DFT results

AgNO3 [R3m], conduction-band electrons by HSE06 with spin–orbit coupling => Seebeck coefficient S at T = 600 K and doping concentration 1e+18 cm⁻³ -606 uV/K, Seebeck coefficient S at T = 600 K and doping concentration 1e+19 cm⁻³ -408 uV/K, Seebeck coefficient S at T = 600 K and doping concentration 1e+20 cm⁻³ -219 uV/K, Seebeck coefficient S at T = 600 K and doping concentration 1e+21 cm⁻³ -78 uV/K
CdCu2SiS4 [I-42m] by HSE06 hybrid DFT => calculated smallest valence-to-conduction band separation at the same k-point 2.31 eV, calculated band gap in the presence of spin-orbit coupling 2.29 eV [experimental value: CdCu2SiS4 (Pmn21): band gap 2.52 eV (powder, UV/Vis/NIR diffuse reflectance); CdCu2SiS4 (wurtz-stannite, Pmn21): band gap 2.45 eV (300 K, indirect)]
Ti2SnO6 [P-31m], Co on Ti's site by the study of a defect (r²SCAN, against HSE06's band edges) => defect formation energy (DFE) with EF at the center of the band gap, under defect-favoring growth conditions 0.86 eV
Ag2CdSnSeS3 [Cm] by r²SCAN+rVV10 and r²SCAN => αe 0.283, binding energy of the electron polaron 8.0 meV, electron effective mass including polaronic renormalisation 0.11 m0, hole–LO-phonon Fröhlich coupling αh 0.675, polaronic binding energy of a hole 19 meV, mean longitudinal optical phonon energy 28 meV
CaSnSe2 [R-3m] by r²SCAN+rVV10 => volume 26.8 Å³ per atom
BiIn6Mg2 [C2/m] by r2SCAN meta-GGA => CIELAB lightness L* 95, CIELAB a* 0.00, b* 0.00, CIELAB chroma C* 0.00
MgHSe [C2/m] by r²SCAN+rVV10 => closest H–H contact distance 0.75 angstrom, Mg–Se nearest-neighbor distance 2.55 angstrom
WSb2O6 [P-1] by r2SCAN meta-GGA => high-frequency dielectric constant 5.39, ε_ion 33.1, RI 2.32, birefringence 0.227, reflectance in the transparent region below the gap 0.158, optical polarizability 18.2 Å³ per formula unit [experimental value: WSb2O6 (tungstibite, P21212): refractive index 2.285 (single crystal, at 589 nm, least principal value)]